First-principles data

Formula	Space group	Case	observed	Functional	Remark	Result
SrCO3	No. 160	under uniaxial strain of -0.75% in the [0001] direction	unstrained SrCO3 (Pnma): highest zone-centre phonon 1546 cm⁻¹ (298 K, Raman spectroscopy)	PBEsol	without LO-TO splitting	highest Γ-point phonon frequency 1428 cm-1
Cs2AgMnCl6	No. 139	-	-	HSE06	-	total magnetic moment per atom 0.4 μ_B/atom
Mg2In12Sn10PTe23	Imm2	-	-	r²SCAN+rVV10	-	K_0 47 GPa
Pb2CdMn2Se3Br4	No. 12	wavelength: 193	-	HSE06 with independent particles, at long wavelengths	-	n(0) (HSE06, IPA) 2.48; static birefringence Δn (HSE06, IPA) 0.063
Hf2ScCu3Al6	C2/m	-	-	WC	doubtful: it includes the strain energy of another functional's geometry	energy relative to the composition-weighted average of HfCuAl2 and ScCuAl2 in their P4/mmm forms -3.435 meV per atom
film of Ba3MgNb2O9(01-11) on AlGaAs2(001) [zincblende (100)], lattice match 3	-	-	-	r²SCAN+rVV10	-	ideal work of separation (W_sep) 1.19 J/m²; shortest nearest-neighbor distance across the interface 1.88 Å; potential step due to the interface dipole -0.640 eV
TaNiGa	F-43m	+2% biaxial strain in the (001) plane, other dimensions held	-	TPSS	doubtful: the gap is so narrow that the bands may be crossed or inverted	theoretical electronic band gap 0.1 eV
AlTe	P-6m2	-	-	r²SCAN+rVV10 shifted to the HSE06 gap	-	theoretical absorption onset relative to the band gap 1.23 eV; direct absorption onset at α = 10 μm⁻¹ 2.93 eV; α_dir(589 nm) 0.00 per μm; limiting efficiency of a 0.5-micrometre-thick solar cell based on the direct absorption spectrum 5.0 %
Ba0.5Ca0.5Sn0.25Ti0.75O3/Y0.5La0.5ScO3 heterojunction on a (001) SrTiO3 substrate	-	-	-	a dielectric-dependent hybrid + spin-orbit coupling	-	valence-band edge of Ba0.5Ca0.5Sn0.25Ti0.75O3 above that of Y0.5La0.5ScO3 -0.097 eV; theoretical band gap E_g of Ba0.5Ca0.5Sn0.25Ti0.75O3 3.737 eV; theoretical band gap E_g of Y0.5La0.5ScO3 6.366 eV
full-Heusler Co2CrGe	-	-	-	r²SCAN	-	total magnetic moment per atom 1.0 μ_B/atom
NbSi	No. 62	-	-	r²SCAN	-	C44 107 GPa; C55 99.0 GPa; C66 153 GPa
LaPdAu	No. 189	-	-	r²SCAN	-	interband contribution to ε_2 at 3 eV 14; interband contribution to ε_2 at 5 eV 9.0